Simulation summary

Au₅AgCa₄ (P4/mmm); r²SCAN; avg. Bader vol. (Ca) 13.5 Å^3; avg. Bader vol. (Ag) 17.9 Å^3; avg. Bader vol. (Au) 30.1 Å^3
AlTi₂O (P6₃/mmc); r²SCAN; theoretical bandgap energy 0.00 eV
zinc orthotellurate (R3); r2SCAN shifted to the HSE06 gap; refractive index extrapolated to infinite wavelength 1.97; electronic dielectric constant 3.89; refractive index n (λ = 589 nm) 2.01; long-wavelength refractive-index anisotropy 0.026; birefringence value (Δn) at λ = 589 nm 0.025; Abbe value 32
W(110) on HfO2(−111) (baddeleyite structure); r2SCAN+rVV10; interlayer distance at the interface 1.56 Å
YPTeSe₃ (P1̄); r2SCAN+rVV10 shifted to the HSE06 gap; refractive index n for 589 nm light polarised at 15° to the c axis 2.97; index of refraction at 589 nm along a principal axis tilted 12° from b 3.10; refractive index at 589 nm nearly normal to the bc plane 3.22
strontium manganese pyrophosphate (P2₁/c); HSE06; theoretical bandgap energy 5.44 eV
PuDy₃Na₄S₈ (R3̄m); r²SCAN (remark: 4f levels left out); hull distance 1 meV atom⁻¹; density 4.90 g/cm^3; net magnetisation without the 4f contribution 5 μB per formula unit
YZrFe8B2 (P6/mmm); r²SCAN; electron occupation of the 2p subshell per boron atom 2.8; occupied B 2p band center relative to the Fermi level -4.14 eV
K3Er3SnS8 (R-3m); r2SCAN+rVV10; average volume per atom 26.1 Å³/atom
ThP₂S₆ (P4₂/m); r2SCAN+rVV10; phonon cut-off frequency ν_max 633 1/cm; average phonon frequency 265 1/cm; T_D derived from the average phonon frequency 509 K; max. phononic bandgap width 86 1/cm; ZPVE 49.3 meV atom⁻¹; specific heat at constant volume at 298 K 0.390 J g⁻¹ K⁻¹
In₄Au (Ccce); r²SCAN; σ_abs/V for a small spherical nanoparticle in water at λ = 400–700 nm 7.0 μm²/μm³; σ_abs/V for a small spherical nanoparticle in water at λ = 700–1350 nm 2.0 μm²/μm³
hexagonal InGaO3 (P63/mmc), electrons; PBEsol on HSE06 bands; charge-carrier drift mobility μ at a temperature of 300 K 360 cm²/Vs; weighted carrier mobility at 300 K 42 cm²/Vs; diffusion coefficient D at 300 K 9.3 cm²/s; momentum relaxation time at 300 K 50 fs; acoustic phonon contribution to resistivity (to the nearest 5%) 0.00; conductivity effective mass at 300 K 0.25 mₑ
Nb₂Sr₄O₉ (P6₃/m), W at the Nb position (W_Nb); r2SCAN with HSE06 band edges; number of unpaired electrons (q = +1) 0.00; number of unpaired electrons (q = 0) 1; number of unpaired electrons (q = -1) 0.00
Zr₂Na₅F₁₃ (C2/m); r²SCAN; rms displacement u_rms of Na along [100] at T = 298 K 0.125 Å; RMS atomic displacement (Na, b axis, 298 K) 0.121 Å; √⟨u_c²⟩ of Na at 298 K 0.133 Å; rms displacement u_rms of Zr along [100] at T = 298 K 0.086 Å; RMS atomic displacement (Zr, b axis, 298 K) 0.094 Å; √⟨u_c²⟩ of Zr at 298 K 0.080 Å
lanthanum vanadate (P4/nbm); r²SCAN (remark: without LO-TO splitting); ω_max(Γ) 823 1/cm; vs measured: LaVO4 (P21/c): highest zone-centre phonon = 882 cm⁻¹ (single crystal, polarized Raman)
Ru₂SrO₆ (P3̄1m), ε_biax = +1.5% in the (112̄0) plane, all other strains zero; PET-OMAD-S+D3(BJ) (machine-learned potential); energy relative to the unstrained structure 3.948 meV atom⁻¹; average in-plane stress (tensile positive) 3.161 GPa